Reported measurements

- H4C6NClO2 (Pna21, 56 atoms per cell, 120 K, diffraction): volume of the conventional unit cell (experimental) 623.6 Å³
- GdNi (Cmcm, Z = 4, 295 K): volume of the conventional unit cell (experimental) 165.5 Å³
- Cr (bcc, Im-3m, 2 atoms per cell): volume of the conventional unit cell (experimental) 24.14 Å³
- K2Mo6S6 (Tl2Mo6Se6 type, P63/m, 14 atoms per cell, powder, X-ray diffraction): volume of the conventional unit cell (experimental) 290.3 Å³
- NaV2AgO4F4 (P2/c, Z = 2, 100 K, diffraction): volume of the conventional unit cell (experimental) 298.1 Å³
- CsSmS2 (R-3m, hexagonal axes, 12 atoms per cell): volume of the conventional unit cell (experimental) 360.9 Å³
- Ho (hcp, P63/mmc, 2 atoms per cell, 297 K): volume of the conventional unit cell (experimental) 62.28 Å³
- C9H10NO2S (P-1, Z = 2, 293 K, diffraction): volume of the conventional unit cell (experimental) 462.5 Å³
- FeH20S2N2O14 (P21/c, 78 atoms per cell, diffraction): volume of the conventional unit cell (experimental) 686.7 Å³
- MnWO4 (P2/c, Z = 2, diffraction): volume of the conventional unit cell (experimental) 138.4 Å³
- Na2MgH32S2O24 (P-1, 61 atoms per cell, 298 K, diffraction): volume of the conventional unit cell (experimental) 563.3 Å³
- CoSb (NiAs type (B8), P63/mmc, 4 atoms per cell): volume of the conventional unit cell (experimental) 67.66 Å³
- CsV2F6 (RbNiCrF6 type, Fd-3m, Z = 8): volume of the conventional unit cell (experimental) 1151 Å³
- Ba2CaReO6 (I4/m, Z = 2, 20 K, powder X-ray diffraction): volume of the conventional unit cell (experimental) 292 Å³
- SrTiO3 (cubic perovskite, Pm-3m, Z = 1, 300 K, X-ray diffraction): volume of the conventional unit cell (experimental) 59.5 Å³
- CrNiO4 (Cmcm, 24 atoms per cell, diffraction): volume of the conventional unit cell (experimental) 277.6 Å³